Simulation summary

monoclinic Bi2 La4 P1 Se1 [P2/m] / r2SCAN+rVV10 / La 5d projected DOS at the Fermi level (states/eV per La atom) 0.46 / La 4f projected DOS at the Fermi level (states/eV per La atom) 0.073 / Bi 6s projected DOS at the Fermi level (states/eV per Bi atom) 0.001 / Bi 6p projected DOS at the Fermi level (states/eV per Bi atom) 0.10 / P 3p projected DOS at the Fermi level (states/eV per P atom) 0.061 / Se 4p projected DOS at the Fermi level (states/eV per Se atom) 0.040
Tl2ErCl5 [Pnma], (102) surface / r2SCAN+rVV10 / specific surface energy 0.29 J/m²
tetragonal Ni5 Sb1 Ti1 [P4/mmm] / DFT (r2SCAN) / phonon-limited basal-plane resistivity at 300 K 61.04 μΩ cm / phonon resistivity ρph parallel to c at T = 300 K 111.4 μΩ cm / electron-phonon coupling constant λ 0.447 / electron mean free path λ (300 K) 3.994 nm
monoclinic Pb1 S4 Th1 Tl2 [P2/m] / r2SCAN+rVV10 / 6d-projected electron count per Th site in the occupied bands 2.2 / 5f-projected electron count per Th site in the occupied bands 0.6 / centroid of the occupied Th 5f PDOS (E_VBM = 0) -1.92 eV / 3p-projected electron count per S site in the occupied bands 4.6 / centroid of the occupied S 3p PDOS (E_VBM = 0) -2.47 eV
LaTi2Al20 [Fd-3m] / DFT-LDA / formation enthalpy -0.26 eV/atom
3R-molybdenum ditelluride / hybrid DFT (HSE06) / theoretical lowest direct bandgap 1.48 eV / bandgap calculated with spin–orbit coupling (SOC) 1.19 eV; vs experiment: MoTe2 (2H): band gap 1.0 eV (indirect); MoTe2 (P63/mmc): smallest direct gap 1.06 eV (spectroscopic ellipsometry)
PuHBr2 [P63/mmc] / r2SCAN+rVV10 / E_hull 0.0 meV/atom / cohesion energy 3.80 eV/atom / ρ 7.18 g cm⁻³ / formation energy per atom including spin-orbit coupling -1.531 eV/atom
rhombohedral ordered Sn₀.₂₅Ge₀.₇₅ [R3m], +1% biaxial strain parallel to (0001) / DFT (r2SCAN) / perpendicular strain ε⊥ along the (0001) normal -0.397 %
tetragonal Ag1 B2 Li1 Se4 [I-4], at the lattice parameters of LiAgB₂S₄ / DFT (PBEsol) / theoretical minimum direct band gap 1.946 eV
tetragonal bismuth copper oxytelluride (BiCuOTe) [P4/nmm] / DFT (r2SCAN) / Poisson ratio 0.37 / ρ 8.84 g cm⁻³ / bulk modulus 74.7 GPa
BeGaVO4 [Cmcm] / hybrid DFT (HSE06) / largest sphere-integrated V moment magnitude 1.51 μ_B
tetragonal Ni1 Pt1 Ti1 Zn1 [I-4m2], -0.75% uniaxial deformation along [100] / SevenNet-0 (machine-learned potential) / strain energy per atom 0.139 meV/atom / tension-positive uniaxial stress -0.432 GPa